NiPoF6 (R-3) by r2SCAN+U → volume per atom 14.4 Å^3/atom
Li2CaF4 (I4/mmm) by r²SCAN → volume per atom 10.5 Å^3/atom
PtCu2Al (P-3m1) by PET-MAD-S 1.6 (machine-learned potential) → volume per atom 13.5 Å^3/atom
SrMgTiO4 (I-4) by r2SCANh → volume per atom 15.0 Å^3/atom
NdAu2Si2 (I4/mmm) by r²SCAN → volume per atom 19.0 Å^3/atom; vs experiment: volume = 18.63 Å³/atom (diffraction)
Na2TiO3 (P21/c) by r²SCAN → volume per atom 13.3 Å^3/atom
Y8As3I8 (R-3m) by r2SCAN+rVV10 → volume per atom 32.6 Å^3/atom
chiolite Na5Al3F14 by r2SCAN+rVV10 → volume per atom 11.2 Å^3/atom; vs experiment: volume = 11.63 Å³/atom (diffraction)
Ag3Sb (P-3m1) by optB86b-vdW → volume per atom 19.7 Å^3/atom; vs experiment: Ag3Sb (Pmm2): volume = 18.69 Å³/atom (diffraction)
La2NBr (P63/mmc) by r²SCAN → volume per atom 23.5 Å^3/atom
Sr3SnI8 (R-3m) by r2SCAN+rVV10 → volume per atom 44.1 Å^3/atom
ordered Nb0.5Ta0.5Mo (Cmmm) by AM05 → volume per atom 16.3 Å^3/atom
anti-CdI2-type tantalum hemicarbide, under 9 GPa pressure by PBE → volume per atom 13.5 Å^3/atom; vs experiment: Ta2C (P-3m1) at ambient pressure: volume = 13.77 Å³/atom (293 K, diffraction)
SrHBr (strontium hydride bromide) (P4/nmm) by rev-vdW-DF2 → volume per atom 21.4 Å^3/atom; vs experiment: volume = 21.99 Å³/atom (diffraction)
ScRu2Al (P4/mmm) by r²SCAN → volume per atom 14.7 Å^3/atom
Ti3W3Al2 (R32) by PBEsol → volume per atom 15.5 Å^3/atom
KCu3Te2 (C2/m) by r2SCAN+rVV10 → volume per atom 22.8 Å^3/atom; vs experiment: volume = 23.66 Å³/atom (diffraction)
ordered Mg3Sb0.5As1.5 (Cm) by optB88-vdW → volume per atom 23.1 Å^3/atom
cubic barium stannate, under 10 GPa pressure by PBE → volume per atom 13.7 Å^3/atom; vs experiment: BaSnO3 (Pm-3m) at ambient pressure: volume = 13.87 Å³/atom (diffraction)
LuAuBi (P63/mmc) by r²SCAN → volume per atom 25.5 Å^3/atom
KAgTe2 (I4/mmm) by r2SCAN+rVV10 → volume per atom 30.7 Å^3/atom
cristobalite-type boron arsenate (I-4) by r²SCAN → volume per atom 11.5 Å^3/atom; vs experiment: volume = 11.26 Å³/atom (diffraction)
O3-sodium cobalt oxide by PBE → volume per atom 9.7 Å^3/atom
Tl5AsS4 (Cm) by PBEsol → volume per atom 28.4 Å^3/atom
BaAgTeF (P4/nmm) by PBEsol → volume per atom 23.8 Å^3/atom
Be3As2 (beryllium arsenide) (I41/acd) by r2SCAN+rVV10 → volume per atom 14.7 Å^3/atom
GaSeBr (Pmn21) by HSE06+D3 → volume per atom 26.7 Å^3/atom
In2AlAs2Sb (I-4m2) by LDA → volume per atom 27.6 Å^3/atom
TiMo (P21/m) by EAM (force field) → volume per atom 16.7 Å^3/atom
fluorite-type mercuric fluoride by LDA → volume per atom 13.2 Å^3/atom; vs experiment: volume = 14.17 Å³/atom (diffraction)
AlBAs2 (R3m) by PBEsol → volume per atom 18.2 Å^3/atom
PbI2 (lead iodide) (Pnma) by r2SCAN+rVV10 → volume per atom 40.4 Å^3/atom; vs experiment: PbI2 (R-3m): volume = 41.84 Å³/atom (diffraction)